Computed values

r2SCAN+D3(BJ) run on C4 N5 S3 (P-1, no. 2) finished: volume = 14 Å3/atom; vs measured: volume = 13.91 Å³/atom (293 K, diffraction)
r2SCAN+rVV10 run on FrTiPo2 (C2/c) finished: average electron effective mass = 1.60 m₀
r²SCAN run on Au3 Ti1 Zn1 (C2/m, no. 12) finished: ρλ figure of merit along the worst transport axis = 26.3 ×10⁻¹⁶ Ω m², transport spin polarization Pt = -9 %
MACE-MPA-0 (machine-learned potential) run on Cd2 Mg1 O4 Zn1 (Cmmm, no. 65) finished: ΔHf = -1.5 eV per atom
HSE06 run on BaSi2B2O8 (Pnma) finished: calculated smallest direct band-gap energy Eg,dir = 7.55 eV, bandgap calculated with spin–orbit coupling (SOC) = 7.53 eV
r²SCAN run on Hf1 N4 Ti2 Zr1 (P2/m, no. 10) finished: real relative permittivity (n² − k²) at 633 nm = -11, absorptive part ε2 of the complex permittivity for 633 nm light = 3.3
r2SCAN+U run on Ce1 F6 Fr2 Tl1 (Fm-3m, no. 225) finished: electron DOS mass mde = 5.8 m₀, CB effective density of states at room temperature = 3.5e+20 cm⁻³, E(next same-spin CB) − E(lowest CB) = 0.00 eV, E_CBM(opposite spin) − E_CBM = 0.03 eV, hole density-of-states effective mass = 28 m₀, effective density of states in the valence band at room temperature = 3.7e+21 cm⁻³
HSE06 run on MoSeTe (P63/mmc, no. 194), substitutionally disordered alloy finished: Ec(K) − E_VBM = 1.49 eV
r2SCAN shifted to the HSE06 gap run on K2TeO3 (P-3) finished: refractive index at 589 nm (E ⊥ c) = 1.79, refractive index at 589 nm for light polarized along c = 1.68
r2SCAN+rVV10 run on C17H17NO (P21, no. 4) finished: bulk-to-shear modulus ratio = 2.71, speed of longitudinal sound waves = 3.79 km/s, transverse wave speed cT = 1.88 km/s, average sound velocity = 2.11 km/s, Debye temp. = 303 K, minimum phonon thermal conductivity = 0.97 W/m·K
r2SCAN+rVV10 run on Cs2RhBr6 (Fm-3m) finished: closest Rh–Br contact distance = 2.49 Å, closest Cs–Br contact distance = 3.73 Å
r2SCAN+rVV10 with HSE06 band edges run on CdZn3Te4 (P-43m), Cd vacancy, in the growth that favours it most finished: ΔEf(q = -2) with the Fermi energy at the VBM = 2.57 eV
r2SCAN+rVV10 run on non-crystalline Si0.2Te0.27S0.53 (remark: a learned potential made the glass; this method failed its lab check; its conductivities tend to be low) finished: κAF at 100 K = 0.130 W/m·K, κAF at 150 K = 0.142 W/m·K, κAF at 200 K = 0.150 W/m·K, κAF at 250 K = 0.155 W/m·K, κAF at 400 K = 0.162 W/m·K, κAF at 500 K = 0.164 W/m·K
r²SCAN run on Co2 N1 (Pnnm, no. 58) finished: shear modulus G = 98 GPa, elastic modulus = 252 GPa
r²SCAN run on Au1 Pt2 Si4 (R-3m, no. 166) finished: unscreened Drude ħω_p = 5.43 eV, smallest principal Drude plasma energy ħω_p = 3.63 eV, position of the lowest plasmon resonance = 18.72 eV, localized surface plasmon resonance quality factor −ε1/ε2 at 633 nm = 0.17, solar absorptance αs (opaque) = 41 %, daylight transmittance of a 10 nm film = 29 %
HSE06 run on polar orthorhombic HfO2 (Pca21, no. 29), O vacancy complexed with an Al-for-Hf substitution finished: trap level Et − Ev (+2/+1) = 0.64 eV, trap depth Ec − Et (+2/+1) = 5.44 eV, trap level Et − Ev (+1/0) = 4.12 eV, trap depth Ec − Et (+1/0) = 1.96 eV, trap level Et − Ev (0/-1) = 4.42 eV, trap depth Ec − Et (0/-1) = 1.66 eV
r²SCAN run on Ga2 Mg1 Mn1 (P4/mmm, no. 123) finished: K0 = 72 GPa
PBEsol run on C2 In1 Sc4 Sn1 (P-6m2, no. 187) finished: lowest zone-centre optic mode frequency (negative when imaginary) = 58.24 1/cm, 300 K lattice-scattering resistivity in the basal plane = 16.72 μΩ-cm, phonon-limited resistivity along the c axis at room temperature = 1583 μΩ-cm, e-ph coupling constant = 0.273, mean free path of electrons at room temperature = 8.268 nm
r2SCAN+rVV10 run on C10H2F4O2S (P-1, no. 2) finished: average electron effective mass = 1.10 m₀
r²SCAN run on Al2 Ca5 P6 (Pbam, no. 55), temp. 600 K finished: force from third-order IFCs as % of that from second-order IFCs at classical thermal displacements = 26, 4ph percentage of the scattering rate of heat-carrying modes = 10, percentage contribution of tunneling to thermal conductivity = 19
r²SCAN run on S6 Sb2 V3 (P63/mcm, no. 193) finished: volume = 20 Å3/atom
r²SCAN run on Mn1 Mo6 V5 (Immm, no. 71) finished: magnetization M = 0.0 μ_B/atom
r2SCAN+rVV10 run on amorphous Ge24As10Te42Se24 (remark: a learned potential made the glass) finished: dielectric constant (electronic part) = 11.4, static dielectric constant (electronic + ionic) = 19.6
r2SCAN+rVV10 run on Am1 Br1 O1 (P4/nmm, no. 129), temp. 600 K finished: median group speed of heat-carrying modes in the direction of best heat conduction = 1.6 km/s, median lifetime of phonons carrying heat along the best-conducting direction = 4.9 ps